Simulation summary

With PBEsol+DMFT at 600 K with a fixed double counting, paramagnetic, we obtain for Bi$_2$Ti$_2$Na$_2$O (I4/mmm, tetragonal) an E$_g$ (DMFT, paramagnetic) of 0.0 eV, a correlation-induced mass enhancement calculated with DMFT of 1.5, a Sommerfeld constant per formula unit calculated within DMFT of 16.1 mJ/(mol K²), a largest single-axis instantaneous local moment from dynamical mean-field theory of 1.58 Bohr magnetons and a largest persistent on-site moment along one axis in the paramagnetic DMFT solution of 0.4 Bohr magnetons.

Calculations on MoP2O7 (C2) (double counting: following, kelvin: 600) with PBEsol+DMFT at 600 K, paramagnetic yield an E$_g$ (DMFT, paramagnetic) of 0.6 eV, a largest persistent on-site moment along one axis in the paramagnetic DMFT solution of 1.8 Bohr magnetons and a largest single-axis instantaneous local moment from dynamical mean-field theory of 2.17 Bohr magnetons.

With PBEsol+DMFT at 600 K, paramagnetic, we obtain for rutile chromium dioxide (double counting: following, kelvin: 600) an E$_g$ (DMFT, paramagnetic) of 0.0 eV, a largest persistent on-site moment along one axis in the paramagnetic DMFT solution of 1.9 Bohr magnetons and a largest single-axis instantaneous local moment from dynamical mean-field theory of 2.36 Bohr magnetons.

With PBEsol+DMFT at 1200 K with a fixed double counting, paramagnetic, we obtain for Fe4BeB (P4/mcc) (double counting: fixed, kelvin: 1200) an E$_g$ (DMFT, paramagnetic) of 0.0 eV, a correlation-induced mass enhancement calculated with DMFT of 2.1, a Sommerfeld constant per formula unit calculated within DMFT of 75.9 mJ/(mol K²), a largest persistent on-site moment along one axis in the paramagnetic DMFT solution of 1.3 Bohr magnetons and a largest single-axis instantaneous local moment from dynamical mean-field theory of 2.08 Bohr magnetons.

Calculations on Cr$_2$Lu$_2$O$_7$ (I4$_1$/a, tetragonal) (double counting: following, kelvin: 300) with PBEsol+DMFT at 300 K, paramagnetic yield an E$_g$ (DMFT, paramagnetic) of 0.0 eV, a largest persistent on-site moment along one axis in the paramagnetic DMFT solution of 2.0 Bohr magnetons and a largest single-axis instantaneous local moment from dynamical mean-field theory of 2.35 Bohr magnetons.

Calculations on CoHfGe (Pnma, orthorhombic) with PBEsol+DMFT at 600 K with a fixed double counting, paramagnetic yield an E$_g$ (DMFT, paramagnetic) of 0.0 eV, a correlation-induced mass enhancement calculated with DMFT of 1.4, a Sommerfeld constant per formula unit calculated within DMFT of 9.3 mJ/(mol K²), a largest single-axis instantaneous local moment from dynamical mean-field theory of 1.43 Bohr magnetons and a largest persistent on-site moment along one axis in the paramagnetic DMFT solution of 0.3 Bohr magnetons.

Calculations on FeTaO4 (I41md) (double counting: following, kelvin: 600) with PBEsol+DMFT at 600 K, paramagnetic yield an E$_g$ (DMFT, paramagnetic) of 2.9 eV, a largest persistent on-site moment along one axis in the paramagnetic DMFT solution of 4.7 Bohr magnetons and a largest single-axis instantaneous local moment from dynamical mean-field theory of 4.73 Bohr magnetons.

With PBEsol+DMFT at 600 K with a fixed double counting, paramagnetic, we obtain for Mn7Be4Si10 (I4/mmm) (double counting: fixed, kelvin: 600) an E$_g$ (DMFT, paramagnetic) of 0.0 eV, a correlation-induced mass enhancement calculated with DMFT of 1.9, a Sommerfeld constant per formula unit calculated within DMFT of 28.6 mJ/(mol K²), a largest persistent on-site moment along one axis in the paramagnetic DMFT solution of 1.2 Bohr magnetons and a largest single-axis instantaneous local moment from dynamical mean-field theory of 2.15 Bohr magnetons.

Calculations on NiS$_4$ (P2/m, monoclinic) (double counting: fixed, kelvin: 600) with PBEsol+DMFT at 600 K with a fixed double counting, paramagnetic yield an E$_g$ (DMFT, paramagnetic) of 0.0 eV, a correlation-induced mass enhancement calculated with DMFT of 1.3, a Sommerfeld constant per formula unit calculated within DMFT of 8.8 mJ/(mol K²), a largest persistent on-site moment along one axis in the paramagnetic DMFT solution of 0.2 Bohr magnetons and a largest single-axis instantaneous local moment from dynamical mean-field theory of 1.11 Bohr magnetons.

With PBEsol+DMFT at 600 K, paramagnetic, we obtain for cobalt hydroxide (P-3m1, trigonal) (double counting: following, kelvin: 600) an E$_g$ (DMFT, paramagnetic) of 4.0 eV, a largest persistent on-site moment along one axis in the paramagnetic DMFT solution of 2.9 Bohr magnetons and a largest single-axis instantaneous local moment from dynamical mean-field theory of 2.90 Bohr magnetons.

When NiBi (B8_1, P63/mmc) is measured, the band gap is 0 eV (a metal, no gap). With PBEsol+DMFT at 600 K with a fixed double counting, paramagnetic, we obtain for NiAs-type nickel bismuthide (double counting: fixed, kelvin: 600) an E$_g$ (DMFT, paramagnetic) of 0.0 eV, a correlation-induced mass enhancement calculated with DMFT of 1.3, a Sommerfeld constant per formula unit calculated within DMFT of 3.5 mJ/(mol K²), a largest persistent on-site moment along one axis in the paramagnetic DMFT solution of 0.1 Bohr magnetons and a largest single-axis instantaneous local moment from dynamical mean-field theory of 0.95 Bohr magnetons.

With PBEsol+DMFT at 600 K, paramagnetic, we obtain for Ni$_2$Rb$_7$F$_{11}$ (I4/mmm, tetragonal) (double counting: following, kelvin: 600) an E$_g$ (DMFT, paramagnetic) of 7.4 eV, a largest persistent on-site moment along one axis in the paramagnetic DMFT solution of 1.9 Bohr magnetons and a largest single-axis instantaneous local moment from dynamical mean-field theory of 1.95 Bohr magnetons.

With PBEsol+DMFT at 600 K with a fixed double counting, paramagnetic, we obtain for Mn4Al3Si5 (P4mm) (double counting: fixed, kelvin: 600) an E$_g$ (DMFT, paramagnetic) of 0.0 eV, a correlation-induced mass enhancement calculated with DMFT of 1.6, a Sommerfeld constant per formula unit calculated within DMFT of 26.6 mJ/(mol K²), a largest persistent on-site moment along one axis in the paramagnetic DMFT solution of 0.5 Bohr magnetons and a largest single-axis instantaneous local moment from dynamical mean-field theory of 1.83 Bohr magnetons.

Calculations on chromium antimonate (I4$_1$md, tetragonal) (double counting: following, kelvin: 600) with PBEsol+DMFT at 600 K, paramagnetic yield an E$_g$ (DMFT, paramagnetic) of 1.9 eV, a largest persistent on-site moment along one axis in the paramagnetic DMFT solution of 2.9 Bohr magnetons and a largest single-axis instantaneous local moment from dynamical mean-field theory of 3.08 Bohr magnetons.

Calculations on Pt$_2$CrV (P4/mmm, tetragonal) (double counting: fixed, kelvin: 600) with PBEsol+DMFT at 600 K with a fixed double counting, paramagnetic yield an E$_g$ (DMFT, paramagnetic) of 0.0 eV, a largest persistent on-site moment along one axis in the paramagnetic DMFT solution of 3.1 Bohr magnetons and a largest single-axis instantaneous local moment from dynamical mean-field theory of 3.48 Bohr magnetons.

With PBEsol+DMFT at 600 K, paramagnetic, we obtain for VCrO$_3$F (Amm2, orthorhombic) (double counting: following, kelvin: 600) an E$_g$ (DMFT, paramagnetic) of 0.4 eV, a largest persistent on-site moment along one axis in the paramagnetic DMFT solution of 2.9 Bohr magnetons and a largest single-axis instantaneous local moment from dynamical mean-field theory of 3.04 Bohr magnetons.

Calculations on VTiO$_4$ (Cmmm, orthorhombic) (u: 4.0, double counting: following, kelvin: 600) with PBEsol+DMFT at 600 K with U = 4 eV, paramagnetic yield an E$_g$ (DMFT, paramagnetic) of 0.0 eV, a largest persistent on-site moment along one axis in the paramagnetic DMFT solution of 0.9 Bohr magnetons and a largest single-axis instantaneous local moment from dynamical mean-field theory of 1.56 Bohr magnetons.

Calculations on Co$_7$Si (Im-3m, cubic) (double counting: fixed, kelvin: 600) with PBEsol+DMFT at 600 K with a fixed double counting, paramagnetic yield an E$_g$ (DMFT, paramagnetic) of 0.0 eV, a correlation-induced mass enhancement calculated with DMFT of 3.1, a Sommerfeld constant per formula unit calculated within DMFT of 281.1 mJ/(mol K²), a largest persistent on-site moment along one axis in the paramagnetic DMFT solution of 1.3 Bohr magnetons and a largest single-axis instantaneous local moment from dynamical mean-field theory of 1.76 Bohr magnetons.

Calculations on CoNiSe$_2$ (P-4m2, tetragonal) (double counting: fixed, kelvin: 600) with PBEsol+DMFT at 600 K with a fixed double counting, paramagnetic yield an E$_g$ (DMFT, paramagnetic) of 0.0 eV, a correlation-induced mass enhancement calculated with DMFT of 1.6, a Sommerfeld constant per formula unit calculated within DMFT of 24.0 mJ/(mol K²), a largest persistent on-site moment along one axis in the paramagnetic DMFT solution of 0.7 Bohr magnetons and a largest single-axis instantaneous local moment from dynamical mean-field theory of 1.64 Bohr magnetons.

Calculations on KTl2PdCl5 (P4/mmm) (double counting: following, kelvin: 600) with PBEsol+DMFT at 600 K, paramagnetic yield an E$_g$ (DMFT, paramagnetic) of 0.0 eV, a correlation-induced mass enhancement calculated with DMFT of 1.7, a Sommerfeld constant per formula unit calculated within DMFT of 6.3 mJ/(mol K²), a largest persistent on-site moment along one axis in the paramagnetic DMFT solution of 0.4 Bohr magnetons and a largest single-axis instantaneous local moment from dynamical mean-field theory of 1.07 Bohr magnetons.

Calculations on FeTaB (P-62m, hexagonal) with PBEsol+DMFT at 600 K with a fixed double counting, paramagnetic yield an E$_g$ (DMFT, paramagnetic) of 0.0 eV, a correlation-induced mass enhancement calculated with DMFT of 1.6, a Sommerfeld constant per formula unit calculated within DMFT of 6.5 mJ/(mol K²), a largest single-axis instantaneous local moment from dynamical mean-field theory of 1.77 Bohr magnetons and a largest persistent on-site moment along one axis in the paramagnetic DMFT solution of 0.5 Bohr magnetons.

Measurements on MnCaLi3N3 (R-3) find a band gap of 1.19 eV (powder, diffuse reflectance). Calculations on MnCaLi$_3$N$_3$ (R-3, rhombohedral) (double counting: following, kelvin: 600) with PBEsol+DMFT at 600 K, paramagnetic yield an E$_g$ (DMFT, paramagnetic) of 0.6 eV, a largest persistent on-site moment along one axis in the paramagnetic DMFT solution of 1.9 Bohr magnetons and a largest single-axis instantaneous local moment from dynamical mean-field theory of 2.44 Bohr magnetons.

With PBEsol+DMFT at 600 K, paramagnetic, we obtain for NiSeI (P3m1, trigonal) (double counting: following, kelvin: 600) an E$_g$ (DMFT, paramagnetic) of 0.0 eV, a correlation-induced mass enhancement calculated with DMFT of 1.3, a Sommerfeld constant per formula unit calculated within DMFT of 6.9 mJ/(mol K²), a largest persistent on-site moment along one axis in the paramagnetic DMFT solution of 0.2 Bohr magnetons and a largest single-axis instantaneous local moment from dynamical mean-field theory of 1.05 Bohr magnetons.

Calculations on Na2TcI6 (R-3) (u: 3.9, double counting: following, kelvin: 600) with PBEsol+DMFT at 600 K with U = 3.9 eV, paramagnetic yield an E$_g$ (DMFT, paramagnetic) of 1.3 eV, a largest persistent on-site moment along one axis in the paramagnetic DMFT solution of 2.9 Bohr magnetons and a largest single-axis instantaneous local moment from dynamical mean-field theory of 3.16 Bohr magnetons.